Ba₂Pd₄InGe [P3̄m1] by r2SCAN meta-GGA → main component V_zz of the EFG tensor at Ba -14.8 ×10²¹ V/m², η_Q(Ba) 0.00, Ba quadrupolar coupling constant C_Q (absolute value) 84.6 MHz, highest zero-field quadrupole resonance frequency of the Ba nuclei 42.3 MHz, main component V_zz of the EFG tensor at In 16.5 ×10²¹ V/m², η_Q(In) 0.00
Fe₂PtCu [Pmmn] by r2SCAN meta-GGA → PDOS(E_F) of iron 3d orbitals per eV per atom of Fe 0.61, PDOS(E_F) of platinum 5d orbitals per eV per atom of Pt 0.22, PDOS(E_F) of copper 3d orbitals per eV per atom of Cu 0.10
rock-salt CaSe [Fm-3m] by HSEsol (remark: without LO-TO splitting) → top zone-centre optical mode 185 cm-1; vs lab value: highest zone-centre phonon = 168 cm⁻¹ (single crystal, infrared reflection)
Ba₆Sr [R3̄m] by r2SCAN meta-GGA → slope of ln(magnetic moment) vs. ln(volume) 0.35, bulk modulus (K) 8.9 GPa
Ag₆Ga₂Sn [C2/c] by r2SCAN meta-GGA → N(E_F) including spin-orbit coupling 0.26 per eV per atom
MgNi₂O₃ [Immm] by HSE06 hybrid DFT → largest absolute integrated magnetization in any Ni atomic sphere 1.69 μB
V₂CAs MAX phase by r2SCAN+rVV10 → spin moment at the V site 0.00 μB
Mg₆MnVO₈ [P4/mmm] by r2SCAN+U → elastic stiffness C11 313 GPa, elastic stiffness C12 95.2 GPa, elastic stiffness C13 96.1 GPa, elastic stiffness C33 311 GPa, elastic stiffness C44 125 GPa, elastic stiffness C66 129 GPa
P-6m2 WC(10-10) on Fm-3m NaI(100) by r2SCAN+rVV10 → smallest cross-interface atomic separation 3.24 Å, interface dipole (ID) 0.36 eV
NaCuGa2Se4 [I-4] by r2SCAN meta-GGA → Cu quadrupolar coupling constant C_Q (absolute value) 16.2 MHz, highest zero-field quadrupole resonance frequency of the Cu nuclei 8.11 MHz, main component V_zz of the EFG tensor at Se -27.0 ×10²¹ V/m², η_Q(Se) 0.54
ZnMoTeO6 [P21212], neutral Mo vacancy, Mo-rich by r2SCAN+rVV10 → Δμ_tot 0.0 μB
ordered In₁.₅Al₀.₅S₃ [Cm], [100]–[010] shear strain: +3.6% by HSE06+D3(BJ) (remark: doubtful: the cells may differ in a second way, such as a distortion that only some of them made, so their differences needn't come from the stated change) → lowest zone-center optical phonon frequency (negative if imaginary) 23.89 cm-1
MgPbSn₂Te₄ [P2/m], (001) biaxial strain, ε = +3% by GGA-PBEsol → lowest zone-center optical phonon frequency (negative if imaginary) 27.79 cm-1
In₄GaAlSb₆ [C2] by GGA-PBEsol → D(E) averaged from about 0.4 eV below to about 0.4 eV above E_F 0.398 states/eV per atom
SrPb₅S₆ [C2/m] by r2SCAN shifted to the HSE06 gap + spin-orbit coupling → long-wavelength limit of the optical refractive index n_∞ 3.55, electronic dielectric constant 12.6, refractive index at 589 nm 4.28, birefringence in the long-wavelength limit 0.048, double refraction for 589 nm light 0.139, direct absorption edge (α = 1 μm⁻¹) 1.19 eV
SrTaAsO₆ [P312] by r2SCAN meta-GGA → wavenumber of the most intense infrared band 473 cm-1, maximum IR mode intensity 3460 km/mol, total intensity of the IR-active modes 7421 km/mol, highest longitudinal-optic (LO) polar mode frequency 721 cm-1
SrLaAgS₃ [Pnma] by r2SCAN shifted to the HSE06 gap → calculated optical absorption onset relative to E_g 0.22 eV, direct absorption edge (α = 10 μm⁻¹) 3.44 eV, direct absorption coefficient at 589 nm 0.00 per μm, ideal solar cell efficiency η (thickness L = 0.5 μm, direct absorption) 7.3 %
CsScGeBr₆ [P312], 1 GPa by GGA-PBEsol → ε_∞ (isotropic average) 3.915, static refractive index n(0) averaged over directions 1.979
(101̄0)-oriented AgTiS₂ surface [P6₃/mmc] by r2SCAN meta-GGA → specific surface energy 0.43 J/m²
P4₂/mnm germanium dioxide (110) on P3₁21 barium zincate (101̄2), lattice match 3 by r2SCAN+rVV10 → interface separation energy 1.97 J/m², smallest cross-interface atomic separation 1.81 Å, interface dipole (ID) 3.39 eV
Zr2TiTaS8 [P-3m1], on the lattice of Zr2TiVS8 by r2SCAN+D3(BJ) → D(E) averaged from about 0.4 eV below to about 0.4 eV above E_F 0.302 states/eV per atom
HfNbMo [I4mm] by r2SCAN meta-GGA → real part of the dielectric constant at a wavelength of 633 nm 6.1, ε_2 at 633 nm 30
Hf₂IrAl₃ [P6₃/mmc] by r2SCAN meta-GGA → CIELAB lightness 76, CIELAB a* (+ red, − green) -1, CIE b* 6, metric chroma C*_ab 6
Ru₄Al₃B₂ [P4/mmm], Co at infinite dilution by r2SCAN meta-GGA (remark: it replaces Ru; with a chemical potential of -0.92 eV for the replaced atom) → heat of solution ΔH_sol from the pure element -0.53 eV
Sc₃Te₂Se₂ [C2/m] by the Boltzmann equation for a metal (on r2SCAN's electron-phonon coupling, with PBEsol's spin-orbit correction) → conduction-electron mean free path at 300 K calculated with r2SCAN plus any correction for spin-orbit interaction 7.8 nm, ρ_ph(300 K) 40.32 μΩ·cm, r2SCAN resistivity of a square wire of width 8 nm at 300 K, including any spin-orbit correction 53.0 μΩ·cm, Drude relaxation time at 300 K (r2SCAN, with any spin-orbit correction) 14.8 fs, resistivity anisotropy ρ_max/ρ_min (r2SCAN, with any spin-orbit correction) 1.84, electrical resistivity due to phonon scattering at 300 K in the direction of highest conductivity (r²SCAN plus any spin-orbit coupling correction) 31.21 μΩ·cm
CmCoH₆ [R3̄m] by r2SCAN meta-GGA → electron density-of-states effective mass 1.1 m0, conduction band effective density of states N_c at 300 K 3e+19 cm^-3, spacing of the two lowest conduction bands in the spin channel of the CBM 2.97 eV, energy offset to the CBM of the other spin channel 0.40 eV, effective mass of a hole (m*_h) 0.38 m0, hole DOS effective mass 0.38 m0
Y₄NiAl [P2₁/m] by r2SCAN meta-GGA → resistivity × MFP, worst axis 36.6 ×10⁻¹⁶ Ω m²
Ni3V(PO4)4 [Pm] by r2SCAN+U → DOS at E_F 0.068 per eV per atom
Sn₄(C₂O₄)(PO₄)₂ [P2₁/c] by r2SCAN meta-GGA → wavenumber of the most intense infrared band 1034 cm-1, maximum IR mode intensity 2526 km/mol, total intensity of the IR-active modes 17020 km/mol, highest longitudinal-optic (LO) polar mode frequency 1660 cm-1
MoB₂S₄ [R3̄m] by r2SCAN+rVV10 → formation energy per atom -0.69 eV atom⁻¹
a-Si₀.₅₄Mg₀.₄₆O₁.₅₄ by r2SCAN meta-GGA (remark: a learned potential made the glass) → zero-frequency dielectric constant 6.222
Tl₂Cu(CO₃)₂ [P2₁/c] by r2SCAN meta-GGA → elastic stiffness C11 42.6 GPa, elastic stiffness C12 20.1 GPa, elastic stiffness C13 17.8 GPa, elastic stiffness C22 52.8 GPa, elastic stiffness C23 18.3 GPa, elastic stiffness C33 38.1 GPa